Values from experiment

Lu4CoB13 (P4/mnc, 36 atoms per cell, 298 K) by measurement -> volume of the conventional unit cell 350.2 Å³
NaMnH2CSO6 (C2/c, 96 atoms per cell, 296 K, diffraction) by measurement -> volume of the conventional unit cell 1124 Å³
Cs2WBr6 (Fm-3m, 36 atoms per cell, diffraction) by measurement -> volume of the conventional unit cell 1236 Å³
BaV10O15 (Pbca, Z = 4, diffraction) by measurement -> volume of the conventional unit cell 1080 Å³
Mn2VAl (L2_1 Heusler, Fm-3m, 16 atoms per cell, polycrystal, 298 K, annealed, X-ray diffraction) by measurement -> volume of the conventional unit cell 205 Å³
CrPO4 (Imma, 72 atoms per cell, diffraction) by measurement -> volume of the conventional unit cell 845.6 Å³
CeNiSb3 (Pbcm, 40 atoms per cell, 298 K, diffraction) by measurement -> volume of the conventional unit cell 956.1 Å³
SrMnGe (P4/nmm, 6 atoms per cell, diffraction) by measurement -> volume of the conventional unit cell 145.6 Å³
TiOs (CsCl, Pm-3m, Z = 1) by measurement -> volume of the conventional unit cell 29.22 Å³
SrCo2As2 (I4/mmm, Z = 2, 295 K, laboratory powder X-ray diffraction) by measurement -> volume of the conventional unit cell 183.9 Å³
K4Fe3F12 (R-3m, hexagonal axes, Z = 3, 296 K, diffraction) by measurement -> volume of the conventional unit cell 808.4 Å³
PbTe (rocksalt, Fm-3m, 8 atoms per cell, single crystal, 150 K, single-crystal x-ray diffraction) by measurement -> volume of the conventional unit cell 267.3 Å³